We ran an optimally tuned hybrid with spin-orbit coupling on SrSi₆N₈ in #44 and found that its calculated band-gap energy is 5.19 eV. In experiments on it, the band gap is 3.6 eV (powder, diffuse reflectance edge).
When TaNi₂Te₂S in #11 is calculated with HSE06, the calculated band-gap energy is 0.00 eV.
We ran r2SCAN on CsRbHfMoN₄ in #198 and found that its calculated band-gap energy is 2.17 eV.
When LaZnAsN in #186 is calculated with HSE06, the calculated band-gap energy is 0.00 eV.